DFT results

| formula | space group | system | observed | theory | result |
|---|---|---|---|---|---|
| β-Mn2V2O7 | - | - | density = 3.8 g/cm³ (thortveitite type, X-ray) | r²SCAN+U | modulus of elasticity in shear 34.0 GPa; Young's modulus of elasticity 91.6 GPa; Poisson ratio 0.35; crystal density 3.84 g/cm^3; bulk modulus of elasticity 93.3 GPa; universal elastic anisotropy (AU) 0.96 |
| Li4Ca(BO3)2 | Pnnm | H(i), in the growth that favours it most | - | r²SCAN with HSE06 band edges | E_f(q = +1, EF = E_VBM) -1.63 eV; E_f(q = -1, EF = E_VBM) 5.93 eV |
| L21 Ni2NbAl | - | - | a = 5.97 Å | PBE+D3 | a-axis length 5.926 angstrom |
| AgNiRhF6 | P4_2nm | - | - | HSE06 | high-frequency relative permittivity 2.98; optical refractive index 1.73; birefringence Δn 0.007; R (below Eg) 0.071; electronic polarizability 11.2 Å³ per formula unit |